First-principles data

compound	space group	case	observed	method	remark	highest-frequency Γ mode without LO–TO splitting [cm⁻¹]
rhombohedral Sn4CdSeTe4	R3m	keeping the Sn4GeSeTe4 lattice	-	SevenNet-0 (machine-learned potential)	without LO-TO splitting	151
BaAgF4	I4/mcm	-	-	DFT (r2SCAN)	without LO-TO splitting	436
Mg3HgSe4	R-3m	-	-	MACE-MPA-0 (machine-learned potential)	without LO-TO splitting	307
LuHBrI	P63mc	-	-	rVV10	without LO-TO splitting	995
rhombohedral discandium carbide	R-3m	-	-	DFT (r2SCAN)	without LO-TO splitting	476
orthorhombic In3(BF4)F2	Cmcm	-	-	r2SCAN+rVV10	has imaginary modes; without LO-TO splitting	1105
orthorhombic BaCaZnTe3	Cmcm	sheared by +2.25% between the [001] and [100] axes	-	DFT-PBEsol	without LO-TO splitting	207
triclinic C14H12F12I2N2	P-1	pressure: 4 GPa	-	r2SCAN+D3(BJ)	without LO-TO splitting	3194
hexagonal scandium oxide	P63/mmc	-	Sc2O3 (Ia-3): highest zone-centre phonon = 669 cm⁻¹ (powder, Raman)	BLYP	without LO-TO splitting	635
α-MnMoO4-type chromium vanadate	C2/m	-	CrVO4 (Cmcm): highest zone-centre phonon = 930 cm⁻¹ (powder, Raman spectroscopy)	r2SCAN+U	without LO-TO splitting	950
scheelite-type calcium molybdate	I41/a	-	highest zone-centre phonon = 877 cm⁻¹ (Raman spectroscopy)	DFT (r2SCAN)	without LO-TO splitting	895
orthorhombic Nb3B4	Immm	biaxial ε_∥ = -0.8%, (100) plane	-	MACE-MPA-0 (machine-learned potential)	without LO-TO splitting	758
tetragonal KCsLi2S2	P4mm	-	-	PET-MAD-S 1.6 (machine-learned potential)	without LO-TO splitting	393
alpha-gallium oxide	R-3c	biaxial ε_∥ = -1.2%, (10-10) plane	Ga2O3 (corundum, R-3c): highest zone-centre phonon = 686.7 cm⁻¹ (film, Raman scattering)	DFT-PBEsol	without LO-TO splitting	689
monoclinic K2Cd2SnTe4	C2/m	-	-	DFT (r2SCAN)	without LO-TO splitting	164
Mg2GeO4	Fd-3m	+3% uniaxial strain along [001]	unstrained Mg2GeO4 (Fd-3m): highest zone-centre phonon = 777 cm⁻¹ (powder, Raman)	vdW-DF2	without LO-TO splitting	667
tetragonal La3Pt2O7	I4/mmm	-	-	MACE-MPA-0 (machine-learned potential)	without LO-TO splitting	514
orthorhombic lead aluminate	Ama2	-	-	DFT (r2SCAN)	without LO-TO splitting	892
rhombohedral Hf6Zn7	R-3m	-	-	MACE-MPA-0 (machine-learned potential)	without LO-TO splitting	204
monoclinic Cr2TiNbN4	Cm	-	-	PET-OMat-S (machine-learned potential)	without LO-TO splitting	611
monoclinic Sr2MoO5	C2/m	-	-	DFT (r2SCAN)	without LO-TO splitting	917
MgNb2Ti	P4/mmm	-	-	hybrid DFT (HSE06)	without LO-TO splitting	256
tetragonal Sc2S	P4/nmm	biaxial ε_∥ = +1.5%, (100) plane	-	vdW-DF2	without LO-TO splitting	309
trigonal Ga5AlN2P4	P3m1	+1.6% equibiaxial strain in (11-20), other strain components zero	-	DFT-PBEsol	without LO-TO splitting	595
tetragonal Ni5GeAs	P4/mmm	-	-	SevenNet-l3i5 (machine-learned potential)	without LO-TO splitting	276
AlBP2	P-4m2	-	-	DFT-PBEsol	without LO-TO splitting	694
trigonal YSc3C2S2	P3m1	-	-	SevenNet-0 (machine-learned potential)	without LO-TO splitting	499
TiRuAl2	F-43m	-	-	DFT-PBEsol	without LO-TO splitting	380
SiO2	Ibam	at 6 GPa	SiO2 (rutile (stishovite), P42/mnm) at ambient pressure: highest zone-centre phonon = 967 cm⁻¹ (Raman scattering)	DFT (LDA)	without LO-TO splitting	1038
tetragonal HfTaNb2Ge2	I4mm	-	-	DFT (r2SCAN)	without LO-TO splitting	313
trigonal tin(II) iodide	P3m1	keeping the PbI2 lattice	-	DFT (LDA)	without LO-TO splitting	153
ericlaxmanite (Cu4O(AsO4)2)	-	-	-	DFT (r2SCAN)	without LO-TO splitting	861